Simulation summary

compound & space group & system & functional & energy of Mn²⁺'s emission [eV] \\
\hline
LiCaCdBF$_8$ & I-4m2, No. 119 & ion: Mn2+, site: Cd & a hybrid's calculation of manganese's light (HSE06 ΔSCF on r2SCAN+U's structure, scaled to measurement) & 2.42 \\
ZnMg$_2$S$_3$ & Cc, No. 9 & - & a hybrid's calculation of manganese's light (HSE06 ΔSCF on r2SCAN+U's structure, scaled to measurement) & 2.181 \\